* LiCrW2O8 (lithium chromium tungsten oxide) (C2/c, monoclinic): r²SCAN+U CV,m at 50 K 24 J/(mol K), CV,m at 100 K 76 J/(mol K), CV,m at 200 K 164 J/(mol K), CV,m at 298 K 215 J/(mol K), CV,m at 600 K 271 J/(mol K), CV,m at 1000 K 288 J/(mol K)
* RbNa(NH2)2 (Pnma): r²SCAN+rVV10 CV,m at 50 K 32.8 J/(mol K), CV,m at 100 K 67.2 J/(mol K), CV,m at 200 K 105.6 J/(mol K), CV,m at 298 K 124.8 J/(mol K), CV,m at 600 K 148.0 J/(mol K), CV,m at 1000 K 164.0 J/(mol K)
* CeTi2O6 (cerium titanium oxide) (C2/c, monoclinic): DFT (r2SCAN) CV,m at 50 K 23.4 J/(mol K), CV,m at 100 K 66.6 J/(mol K), CV,m at 200 K 135.0 J/(mol K), CV,m at 298 K 171.9 J/(mol K), CV,m at 600 K 208.8 J/(mol K), CV,m at 1000 K 218.7 J/(mol K); vs observed: CeTi2O6 (C2/m): heat capacity 173 J/(mol K) (298.15 K, adiabatic calorimetry)
* In2C3N6 (R-3c, rhombohedral): DFT (r2SCAN) CV,m at 50 K 31 J/(mol K), CV,m at 100 K 81 J/(mol K), CV,m at 200 K 144 J/(mol K), CV,m at 298 K 178 J/(mol K), CV,m at 600 K 224 J/(mol K), CV,m at 1000 K 250 J/(mol K)
* MgHg2CdTe4 (magnesium mercury cadmium telluride) (I-42m, tetragonal): r²SCAN+rVV10 CV,m at 50 K 107.2 J/(mol K), CV,m at 100 K 158.4 J/(mol K), CV,m at 200 K 186.4 J/(mol K), CV,m at 298 K 193.6 J/(mol K), CV,m at 600 K 197.6 J/(mol K), CV,m at 1000 K 199.2 J/(mol K)
* Mg6Sn2Ge (Immm): DFT (r2SCAN) CV,m at 50 K 55.8 J/(mol K), CV,m at 100 K 135.9 J/(mol K), CV,m at 200 K 194.4 J/(mol K), CV,m at 298 K 209.7 J/(mol K), CV,m at 600 K 220.5 J/(mol K), CV,m at 1000 K 223.2 J/(mol K)
* Ag2GaAlO4 (silver gallium aluminum oxide) (I-4, tetragonal): DFT (r2SCAN) CV,m at 50 K 48.0 J/(mol K), CV,m at 100 K 82.4 J/(mol K), CV,m at 200 K 128.8 J/(mol K), CV,m at 298 K 154.4 J/(mol K), CV,m at 600 K 184.8 J/(mol K), CV,m at 1000 K 193.6 J/(mol K)
* Cs2MgCl4 (Pnma): r²SCAN+rVV10 CV,m at 50 K 93.1 J/(mol K), CV,m at 100 K 130.2 J/(mol K), CV,m at 200 K 156.1 J/(mol K), CV,m at 298 K 165.2 J/(mol K), CV,m at 600 K 172.2 J/(mol K), CV,m at 1000 K 173.6 J/(mol K)
* Ti4P3 (titanium phosphide) (I-43d, cubic): DFT (r2SCAN) CV,m at 50 K 18.2 J/(mol K), CV,m at 100 K 70.7 J/(mol K), CV,m at 200 K 130.9 J/(mol K), CV,m at 298 K 152.6 J/(mol K), CV,m at 600 K 168.7 J/(mol K), CV,m at 1000 K 172.2 J/(mol K)
* germanium difluoride (GeF2) (P212121, orthorhombic): r²SCAN+rVV10 CV,m at 50 K 21.6 J/(mol K), CV,m at 100 K 41.4 J/(mol K), CV,m at 200 K 59.4 J/(mol K), CV,m at 298 K 66.6 J/(mol K), CV,m at 600 K 72.6 J/(mol K), CV,m at 1000 K 74.1 J/(mol K)
* BaNi2P4 (Immm): DFT (r2SCAN) CV,m at 50 K 32.2 J/(mol K), CV,m at 100 K 79.8 J/(mol K), CV,m at 200 K 133.7 J/(mol K), CV,m at 298 K 153.3 J/(mol K), CV,m at 600 K 168.7 J/(mol K), CV,m at 1000 K 172.2 J/(mol K)
* MgHgSe2 (magnesium mercury selenide) (Cm, monoclinic): r²SCAN+rVV10 CV,m at 50 K 42.8 J/(mol K), CV,m at 100 K 70.0 J/(mol K), CV,m at 200 K 89.6 J/(mol K), CV,m at 298 K 94.8 J/(mol K), CV,m at 600 K 98.4 J/(mol K), CV,m at 1000 K 99.2 J/(mol K)
* NaBa3IrO6 (sodium barium iridium oxide) (R-3c, rhombohedral): DFT (r2SCAN) CV,m at 50 K 55 J/(mol K), CV,m at 100 K 122 J/(mol K), CV,m at 200 K 200 J/(mol K), CV,m at 298 K 234 J/(mol K), CV,m at 600 K 263 J/(mol K), CV,m at 1000 K 271 J/(mol K)
* intermetallic IrIn3 (Pnma, orthorhombic): DFT (r2SCAN) CV,m at 50 K 48.0 J/(mol K), CV,m at 100 K 79.6 J/(mol K), CV,m at 200 K 94.0 J/(mol K), CV,m at 298 K 97.2 J/(mol K), CV,m at 600 K 99.2 J/(mol K), CV,m at 1000 K 99.6 J/(mol K)
* MoSmO4F (P21/c, monoclinic): DFT (r2SCAN) CV,m at 50 K 28.0 J/(mol K), CV,m at 100 K 67.2 J/(mol K), CV,m at 200 K 112.0 J/(mol K), CV,m at 298 K 134.4 J/(mol K), CV,m at 600 K 160.3 J/(mol K), CV,m at 1000 K 168.7 J/(mol K)
* LaMg2NbN4 (lanthanum magnesium niobium nitride) (Pmn21, orthorhombic): DFT (r2SCAN) CV,m at 50 K 21.6 J/(mol K), CV,m at 100 K 57.6 J/(mol K), CV,m at 200 K 117.6 J/(mol K), CV,m at 298 K 150.4 J/(mol K), CV,m at 600 K 184.0 J/(mol K), CV,m at 1000 K 193.6 J/(mol K)